Calculated properties

With HSE06 hybrid DFT, we obtain for NaZnSb [Pbca] (temperature: 300) a phonon thermal conductivity along c at 300 K from Boltzmann transport calculations with the HSE06 hybrid functional of 1.31 W/(m·K). Experiment gives NaZnSb (P4/nmm) a thermal conductivity of 1.5 W/(m K) (polycrystal, 100% dense, 295 K, less the electrons' part, total less Wiedemann-Franz part).
With r2SCAN meta-GGA, we obtain for AlGa2Pt [Cmcm] a number of 3p electrons per aluminum atom in filled states of 1.8 and an aluminum 3p band centre (filled states only, Fermi level at zero) of -4.67 eV.
With AMSET (on r2SCAN's bands), we obtain for 2H-WTe2 [P63/mmc] a μe in the photovoltaic cell of 776.0 cm² V⁻¹ s⁻¹ and a hole mobility μp in the solar cell of 852.2 cm² V⁻¹ s⁻¹.
Calculations on Ga2Na2GeS6 [Fdd2] with r2SCAN meta-GGA (remark: without LO-TO splitting) yield an ω_max(Γ) of 414 cm⁻¹.
Calculations on EuIr2P2 [P3221] with r2SCAN meta-GGA yield an electron density-of-states effective mass of 4.0 m₀, a 300 K effective density of conduction-band states NC of 2e+20 cm^-3, an E(next same-spin CB) − E(lowest CB) of 0.03 eV, a mh* of 18 m₀, an effective hole mass for density of states calculations of 15 m₀ and a valence band effective density of states Nv at 300 K of 1.5e+21 cm^-3.
With r2SCAN meta-GGA, we obtain for MgSn2O5 [Cmcm] a u_rms(Mg) along a at 298 K of 0.088 Å, a b-axis RMS displacement of Mg at 298 K of 0.074 Å, a r.m.s. amplitude of thermal vibration of Mg along the c-axis at T = 298 K of 0.067 Å, a u_rms(Sn) along a at 298 K of 0.059 Å, a b-axis RMS displacement of Sn at 298 K of 0.060 Å and a r.m.s. amplitude of thermal vibration of Sn along the c-axis at T = 298 K of 0.059 Å.
Calculations on Cl on S's site in MgMo3S4 [P-1] (site 2i at 0.21 0.67 0.2) with HSE06 hybrid DFT yield a (1+/1−) level relative to the valence band maximum of 1.65 eV and a (1+/1−) level's depth below the conduction band minimum of 0.24 eV.
With r2SCAN+rVV10, we obtain for ThNaCsI6 [P-31c] a size of the Na NMR quadrupolar coupling CQ of 0.103 MHz, a max. NQR freq. (Na) of 0.051 MHz, an electric field gradient Vzz at Th of -6.19 ×10²¹ V/m², an asymmetry parameter η of the Th EFG tensor of 0.00, a size of the Th NMR quadrupolar coupling CQ of 465 MHz and a max. NQR freq. (Th) of 140 MHz.
Calculations on La3Si2N3O4 [I-4m2] with MACE-MPA-0 (machine-learned potential) yield a formation energy of -2.3 eV atom⁻¹.
With r2SCAN+U, we obtain for YbGe2VO7 [P1] a calculated minimum direct band gap of 0.11 eV and a calculated Eg (with SOC) of 0.08 eV.
With r2SCAN+D3(BJ), we obtain for C4H5NO3 [P212121] (at 2 GPa) (remark: doubtful) a hole effective mass mh* harmonically averaged over directions of 5.688 m₀.
Calculations on CsHgSbCl6 [P312] with r2SCAN+rVV10 yield an effective hole mass parallel to the ab plane of 36 m₀ and a c-axis hole mass mh,c of 18 m₀.
With r2SCAN+U, we obtain for Sr6ScCrB6O18 [R-3] an electric field gradient Vzz at Sr of -5.37 ×10²¹ V/m², an asymmetry parameter η of the Sr EFG tensor of 0.41, a size of the Sr NMR quadrupolar coupling CQ of 39.6 MHz, a max. NQR freq. (Sr) of 6.51 MHz, an electric field gradient Vzz at Sc of -1.50 ×10²¹ V/m² and an asymmetry parameter η of the Sc EFG tensor of 0.00.
Calculations on rock salt YN with BLYP yield a calculated band gap of 0.4 eV. As measured, it has a band gap of 1.5 eV.
With r2SCAN meta-GGA, we obtain for Hf5ScN5 [C2/m] a cell volume per atom of 13 Å³ per atom.
Calculations on Na2Ca3B5O18S2H2Cl [C2/c] with r2SCAN meta-GGA yield a one-dimensional rms displacement of O atoms at 0 K of 0.060 Å.
With r2SCAN meta-GGA, we obtain for GaZn2Au3Ni2 [P4/mmm] a cell volume per atom of 14 Å³ per atom.
With r2SCAN + SOC, we obtain for Au2PtF6 [P21/c] (remark: The undoped crystal's own electrons and holes change the coefficient by 10 μV/K or more up to 10¹⁹ per cm³ at 600 K and up to 10²⁰ at 900 K, and the second set's often at heavier doping and lower temperature too. Those values hang on the gap, and on giving electrons and holes the same relaxation time. r2SCAN usually makes a gap too narrow. HSE06 gives these bands a gap of 1.52 eV) an undoped electrical conductivity over relaxation time along the third principal axis at 300 K of 5.3e-06 ×10¹⁸ per Ω m s, an undoped electrical conductivity over relaxation time along the third principal axis at 600 K of 0.0046 ×10¹⁸ per Ω m s and an undoped electrical conductivity over relaxation time along the third principal axis at 900 K of 0.049 ×10¹⁸ per Ω m s.
With r2SCAN+rVV10, we obtain for Ga2AuAgTe4 [I-4] a me* (∥ ab) of 0.053 m₀ and an effective electron mass in the c direction of 0.040 m₀.
With r2SCAN+rVV10, we obtain for La4GeP2Se [P2/m] a formation energy of -1.8 eV atom⁻¹.
Calculations on WErB4 [Pbam] with r2SCAN shifted to the HSE06 gap (remark: 4f levels left out) yield a calculated optical absorption onset relative to Eg of 0.19 eV, an optical absorption edge at 10 μm⁻¹ (direct transitions only) of 0.96 eV, a direct-transition absorption coefficient α(589 nm) of 56 per μm and an ideal PCE at 0.5 μm absorber thickness (direct transitions only) of 9.8 %.
Calculations on MoZr [P4/nmm] with r2SCAN meta-GGA yield a reflectivity at 450 nm of 56 %, a reflectivity at 550 nm of 60 %, a reflectivity at 633 nm of 60 % and a reflectivity at 650 nm of 59 %.
Calculations on Y2LaTe4 [Cmcm] with r2SCAN+rVV10 yield an electric field gradient Vzz at La of 11.6 ×10²¹ V/m², an asymmetry parameter η of the La EFG tensor of 0.87, a size of the La NMR quadrupolar coupling CQ of 57.6 MHz, a max. NQR freq. (La) of 11.3 MHz, an electric field gradient Vzz at Y of -1.13 ×10²¹ V/m² and an asymmetry parameter η of the Y EFG tensor of 0.15.
Calculations on Ta2SrBa3Se9 [P-3m1] with HSE06 hybrid DFT yield a calculated lowest direct band-gap energy E_dir of 0.892 eV and a hole effective mass mh* harmonically averaged over directions of 0.603 m₀.